Calculations on a N-on-O substitution in ordered Sr₀.₂Ca₀.₈O in C2/m, No. 12 (site 2c at 0 0 0.5) with r2SCAN with HSE06 band edges yield a transition level above valence band (+1/0) of 1.12 eV and a transition level below conduction band (+1/0) of 4.04 eV.
With r2SCAN+U+rVV10, we obtain for MnSb₂F₈ in C2/m, No. 12 a volume of 15 Å³ per atom.
Calculations on C₄H₁₂Br₄FeP in F-43m, No. 216 with HSE06+D3 (remark: doubtful: the step to a band edge, which was taken from another method's bands, may not hold here) yield a theoretical band gap of 3.2 eV.
Calculations on the (001) surface plane of CuAsTe in Pbcn, No. 60 with r2SCAN meta-GGA yield a work function of 5.0 eV.
With r2SCAN meta-GGA, we obtain for Ba₃HfTi₂N₆ in C2/m, No. 12 a formation energy of -1.5 eV per atom.
Calculations on Cu₂GeO₂ in C2/c, No. 15 with DFT (PBEsol) yield an electron effective mass of 0.47 electron masses.
Calculations on ordered Ba₀.₅Ca₀.₅Sn₃ in P4/mmm, No. 123 with r2SCAN meta-GGA yield a theoretical band gap of 0.0 eV.
Calculations on the (010) surface of HgCdO2 in P21/c with r2SCAN+rVV10 yield a surface energy of 0.8 J/m².
With r2SCAN+rVV10, we obtain for AgHgGaBr₄ in I-4, No. 82 a volume of 29 Å³ per atom.
Calculations on Ti₂FeIr₂CuAl₂ in P-4m2, No. 115 with r2SCAN meta-GGA yield a theoretical band gap of 0.0 eV.
With r2SCAN+rVV10, we obtain for Pb(100) on As₂Te₃(201) (remark: this method failed a lab check: work of separation) a work of separation of 0.47 J/m².
With r2SCAN with HSE06 band edges, we obtain for a Fe-on-Ta substitution in AlTaO₄ in I4₁md, No. 109 (in the growth that favours it most) a formation energy with Fermi level in mid gap of 0.93 eV.
Calculations on electrons in SnSi2O6 in C2/c with HSE06+SOC yield a Seebeck coefficient at 300 K (doping 1e+18 per cm³) of -400 μV/K, a Seebeck coefficient at 300 K (doping 1e+19 per cm³) of -210 μV/K and a Seebeck coefficient at 300 K (doping 1e+20 per cm³) of -67 μV/K.
Calculations on Pd₃Au₃Zn₂ in P-62m, No. 189 with r2SCAN meta-GGA yield a mean Bader charge (Pd) of -0.17 e, a mean Bader charge (Au) of -0.19 e and a mean Bader charge (Zn) of 0.54 e.
Calculations on Cs₂Ag₂TiS₄ in P4₂/mcm, No. 132 with r2SCAN meta-GGA yield a volume of 28 Å³ per atom. Experimentally, it has a volume of 27.35 Å³/atom (153 K, diffraction).
With HSE06 hybrid DFT, we obtain for ordered Ga₀.₂₅Sc₀.₂₅In₀.₅N in Cm, No. 8 (+1% biaxial strain in the (100) plane) a lowest optical phonon at the zone centre (negative if imaginary) of 77.42 cm⁻¹.
Calculations on KCdCoF₆ in Imma, No. 74 with PBE+U yield a formation energy of -2.5 eV per atom.
With r2SCAN meta-GGA, we obtain for Al₄GeS₇ in Pmn2₁, No. 31 (at 300 K) a lattice thermal conductivity (a) of 0.57 W/(m K), a lattice thermal conductivity (b) of 0.67 W/(m K) and a lattice thermal conductivity (c) of 0.79 W/(m K).
With r2SCAN meta-GGA, we obtain for AcP in Fm-3m, No. 225 a shear modulus of 44.4 GPa and a Young's modulus of 110 GPa.
Calculations on Ca₅YAg₆ in Cmmm, No. 65 with r2SCAN meta-GGA yield a mean Bader charge (Ca) of 1.33 e, a mean Bader charge (Y) of 1.57 e and a mean Bader charge (Ag) of -1.37 e.
With r2SCAN meta-GGA, we obtain for Zn₂OS in I-42d, No. 122 (at 300 K) a frequency below which heat is carried in 100 nm grains (50%) of 71 cm-1 and a frequency below which heat is carried in 100 nm grains (90%) of 150 cm-1.
With r2SCAN+rVV10, we obtain for Ba₂Pd₄AuBi₃ in P-4m2, No. 115 a states at the Fermi level per eV per atom of its element (Ba 5d) of 0.44, a states at the Fermi level per eV per atom of its element (Pd 4d) of 0.33, a states at the Fermi level per eV per atom of its element (Au 5d) of 0.088, a states at the Fermi level per eV per atom of its element (Bi 6s) of 0.035 and a states at the Fermi level per eV per atom of its element (Bi 6p) of 0.62.
Calculations on TaSi in P-6m2, No. 187 with TM yield a density of states within about 0.2 eV of the Fermi level of 0.393 states/eV per atom and a mean Fermi velocity of 6.822 10⁵ m/s.
With r2SCAN+rVV10 with HSE06 band edges, we obtain for interstitial Se in Sc2TeSe2 in Immm (remark: further charges may be stable) a transition level above valence band (0/-1) of 1.16 eV, a transition level below conduction band (0/-1) of 0.18 eV, a transition level above valence band (-1/-2) of 1.24 eV and a transition level below conduction band (-1/-2) of 0.09 eV.